formula & space group & method & remark & average volume per atom [Å^3/atom] & observed \\
\hline
GaInHfY & F-43m, no. 216 & SOGGA & - & 21.3 & - \\
wurtzite CdO & - & DFT-PBEsol & - & 16.1 & CdO (Fm-3m): volume = 12.94 Å³/atom (diffraction) \\
Pt$_{2}$Cr & Immm, no. 71 & DFT-HSE06 & not the ground state; doubtful & 13.8 & - \\
Cd$_{5}$SSe$_{4}$ & I4/mmm, no. 139 & DFT-PBEsol & - & 21.9 & - \\
NiSnO3 & R3c & r2SCAN+U & - & 11.0 & - \\
Zr6TiV3Ag2 & I4mm & MACE-MPA-0 (machine-learned potential) & - & 19.4 & - \\
Ba6ThO8 & Fm-3m & DFT-r2SCAN & - & 22.1 & - \\
cubic perovskite SrFeO3 & Pm-3m & DFT-r2SCAN & - & 11.2 & - \\
Gd5Ru2 & C2/c & DFT-r2SCAN & - & 26.6 & - \\
V3Mn3C & Fd-3m & DFT-r2SCAN & - & 11.9 & - \\
Sc$_{4}$Y$_{2}$Si$_{6}$O$_{21}$ & C2, no. 5 & DFT-r2SCAN & - & 11.9 & - \\
RuMn$_{4}$Mo & F-43m, no. 216 & DFT-r2SCAN & - & 13.2 & - \\